DFT results

With DFT-HSE06, we obtain for S8 Sr1 Ti1 Tl5 V1 in P2 a theoretical E$_g$ of 2.3 eV.

Calculations on N1 Pt1 Sr2 Zn1 in P2$_1$/m with DFT-r2SCAN yield a reflectivity for light of wavelength 450 nm of 35 %, a reflectivity for light of wavelength 550 nm of 35 %, a reflectivity for light of wavelength 633 nm of 35 % and a reflectivity for light of wavelength 650 nm of 35 %.

With DFT-r2SCAN, we obtain for As2 Cs2 O8 Zr1 in P$\bar{3}$ an effective mass of electrons in the (001) plane of 0.64 m_e and an electron effective mass m$_e$* along the c direction of 1.2 m_e.

With DFT-r2SCAN, we obtain for strontium amide (Sr(NH$_2$)$_2$) in P2$_1$/c an energy offset between the first and second valence bands of 0.00 eV.

With r²SCAN+rVV10, we obtain for I4/mmm In(001) on F-43m AgI(100) a shortest nearest-neighbor distance across the interface of 2.88 Å and an interface dipole of -1.13 eV.

With r²SCAN+rVV10, we obtain for amorphous Si$_{0.35}$Al$_{0.26}$Mg$_{0.23}$B$_{0.16}$O$_{0.669}$N$_{0.594}$ (remark: a learned potential made the glass) a P-wave velocity V$_P$ of 8.09 km/s and a shear wave velocity of 4.56 km/s.

With r²SCAN + spin-orbit coupling, we obtain for holes in Ag2 Ba1 Ge1 S3 Se1 in Cm (remark: The undoped crystal's own electrons and holes change the coefficient by 10 μV/K or more up to 10¹⁸ per cm³ at 900 K, and the second set's often at heavier doping and lower temperature too. Those values hang on the gap, and on giving electrons and holes the same relaxation time. r2SCAN usually makes a gap too narrow. HSE06 gives these bands a gap of 1.44 eV) a largest ratio of power factor to scattering time at room temperature of 3.6 ×10¹⁰ W/(m K² s), a largest ratio of power factor to scattering time at 600 K of 12 ×10¹⁰ W/(m K² s) and a largest ratio of power factor to scattering time at 900 K of 23 ×10¹⁰ W/(m K² s).

Calculations on CaGa2P2 in P63/mmc (at 600 K) with DFT-r2SCAN yield a third-order anharmonic force in classically sampled thermal configurations as a percent of the harmonic force of 25, a % of heat-carrying phonon scattering from 4ph processes of 9 and a 100 × κ$_C$/(κ$_P$ + κ$_C$) of 6.

Calculations on Ca2 Co1 Ni1 O6 in I4/m with r²SCAN+U yield a L* of 73, a CIE 1976 a* coordinate of -4, a CIE 1976 b* coordinate of -2 and a chroma (C*$_{ab}$) of 5.

Calculations on Mo1 O4 Sn1 in I4$_1$md with DFT-r2SCAN yield an absorptive part of the interband relative permittivity at 0.5 eV of 15, an absorptive part of the interband relative permittivity at 0.75 eV of 5.5, an absorptive part of the interband relative permittivity at 1 eV of 7.8, an absorptive part of the interband relative permittivity at 1.25 eV of 3.7, an absorptive part of the interband relative permittivity at 1.5 eV of 1.3 and an absorptive part of the interband relative permittivity at 2 eV of 0.14.

With DFT-HSE06, we obtain for Ba3Sb2S7 in C2/c an electronic part of the relative permittivity (ε$_{el}$) of 5.16, a real part of the refractive index of 2.27, a n$_{max}$ − n$_{min}$ of 0.032, a reflectivity below the band gap of 0.151 and a high-frequency polarizability α$_∞$ of 48.1 Å³ per formula unit.

With DFT-r2SCAN, we obtain for Ag3 Ni1 S8 Sb3 in R$\bar{3}$m an electric field gradient V$_{zz}$ at Ag of 1.39 ×10²¹ V/m², a silver electric field gradient (EFG) asymmetry parameter of 0.36, an electric field gradient V$_{zz}$ at Ni of -0.15 ×10²¹ V/m², a nickel electric field gradient (EFG) asymmetry parameter of 0.32, an abs(C$_Q$) for Ni of 0.604 MHz and a highest pure quadrupole resonance frequency of nickel of 0.307 MHz.

With DFT-r2SCAN, we obtain for Cu1 Sb2 Yb1 in P4/nmm a number of electrons in occupied 5d states per Yb atom of 2.1, a number of electrons in occupied 4f states per Yb atom of 13.7, an Yb 4f-band center vs. E$_F$ (occupied states) of -0.40 eV, a number of electrons in occupied 3d states per Cu atom of 9.8, a Cu 3d-band center vs. E$_F$ (occupied states) of -3.29 eV and a number of electrons in occupied 5s states per Sb atom of 1.5.

With vdW-DF3-opt2, we obtain for C3 Ge1 Si4 in I$\bar{4}$2m (uniaxial strain ε = +1% along [110]) an energy relative to the unstrained structure of 1.175 meV atom⁻¹ and a uniaxial tensile stress (negative in compression) of 3.079 GPa.

Calculations on Fm-3m LaS(100) on Amm2 BaTiO3(100) with r²SCAN+rVV10 yield a shortest nearest-neighbor distance across the interface of 2.57 Å and an interface dipole of -2.04 eV.

With DFT-HSE06, we obtain for the (100) face of tetragonal lanthanum oxyfluoride (terminated by a half layer of LaOF over LaOF, from the bulk band edges) a surface electron affinity of -0.4 eV.

Experiment gives unstrained GeTe (rhombohedral, R3m) a highest zone-centre phonon of 140 cm⁻¹ (A1 mode, Raman). With DFT-r2SCAN, we obtain for alpha-GeTe in R3m (-0.5% biaxial strain in the (0001) plane) (remark: without LO-TO splitting) a highest-frequency Γ mode without LO–TO splitting of 161 1/cm.

Calculations on O1 Si3 Ti5 in P6$_3$/mcm with DFT-r2SCAN yield a ΔH$_f$ of -1.3 eV per atom.

With DFT-r2SCAN, we obtain for Ir1 La2 Ni3 in R$\bar{3}$m a lanthanum electric field gradient (EFG) asymmetry parameter of 0.00, an electric field gradient V$_{zz}$ at Ni of -2.92 ×10²¹ V/m² and a nickel electric field gradient (EFG) asymmetry parameter of 0.75.

With DFT-r2SCAN, we obtain for La2Ir3ZnAs4 in P-4m2 an absorptive part of the interband relative permittivity at 3 eV of 14 and an absorptive part of the interband relative permittivity at 5 eV of 9.5.

Calculations on Ag1 Dy1 Pb1 in P6$_3$mc with DFT-PBEsol yield a lattice parameter a of 4.756 Å, a cell length c of 7.466 Å, a density of 10.84 g/cm³, an average nearest-neighbor distance of 2.918 Å and a shortest interatomic distance d$_{min}$ of 2.829 Å.

Calculations on chalcopyrite silver gallium selenide with r²SCAN and r²SCAN+rVV10 yield a max. EO coefficient r$_{ij}$ of 4.27 pm/V, a maximum n³r of 91.9 pm/V and a highest n³r normalized by the relative permittivity in the field direction of 8.80 pm/V.

Calculations on Ni2 Sr3 in Cmmm with DFT-r2SCAN yield an electron population outside the atomic regions per formula unit of 0.17.

When Ca3BiN (Pm-3m) is measured, the volume is 23.36 Å³/atom (diffraction). With r²SCAN+rVV10, we obtain for cubic antiperovskite Ca$_3$BiN a mean atomic volume of 23 Å^3/atom.

With DFT-r2SCAN, we obtain for Ag2 Ga2 Sn1 in C2/m a number of electrons in occupied 5s states per Sn atom of 1.6, a Sn 5s-band center vs. E$_F$ (occupied states) of -7.06 eV, a number of electrons in occupied 5p states per Sn atom of 2.6 and a Sn 5p-band center vs. E$_F$ (occupied states) of -3.40 eV.

With DFT-PBEsol, we obtain for Ge3 Pt1 Sr1 in I4mm (constrained to the SrNiGe$_3$ lattice) a frequency of the lowest Γ-point optical mode (negative values denote imaginary frequencies) of 96.30 1/cm.

Calculations on F6 K2 Na1 Tl1 in Fm$\bar{3}$m with DFT-r2SCAN yield a distance between the nearest thallium and fluorine atoms of 2.15 Å, a distance between the nearest sodium and fluorine atoms of 2.20 Å and a distance between the nearest potassium and fluorine atoms of 3.07 Å.

With DFT-r2SCAN, we obtain for CaIn4 in Imma an elastic constant C$_{11}$ of 55.1 GPa, an elastic constant C$_{12}$ of 39.0 GPa, an elastic constant C$_{13}$ of 37.0 GPa, an elastic constant C$_{22}$ of 45.4 GPa, an elastic constant C$_{23}$ of 37.1 GPa and an elastic constant C$_{33}$ of 55.9 GPa.

With DFT-r2SCAN, we obtain for B1 C1 Nd2 in C2/m a superconducting gap variation over the Fermi surface (r2SCAN) of 128 %, a clean-limit coherence length (r2SCAN) of 391 nm, a London magnetic penetration depth of the defect-free crystal from r2SCAN of 95 nm, a r2SCAN-calculated λ × mean-squared phonon energy of 680 meV² and a logarithmic moment ω$_{log}$ of the Eliashberg spectral function at the r2SCAN level of 20.3 meV.

In the lab, CaSi2 (C12, R-3m) shows a formation enthalpy of -151 kJ/mol (298 K). With DFT-r2SCAN, we obtain for α-ThSi2-type calcium disilicide a ΔH$_f$ of -0.4 eV per atom.

Calculations on Co2 Ge2 Sc1 in I4/mmm with DFT-r2SCAN yield an electric field gradient V$_{zz}$ at Sc of -0.96 ×10²¹ V/m², a scandium electric field gradient (EFG) asymmetry parameter of 0.00, an abs(C$_Q$) for Sc of 5.10 MHz, a highest pure quadrupole resonance frequency of scandium of 1.09 MHz, an electric field gradient V$_{zz}$ at Co of -1.48 ×10²¹ V/m² and a cobalt electric field gradient (EFG) asymmetry parameter of 0.00.

With DFT-r2SCAN, we obtain for Er1 In1 O3 in Ibca an incompressibility of 163 GPa.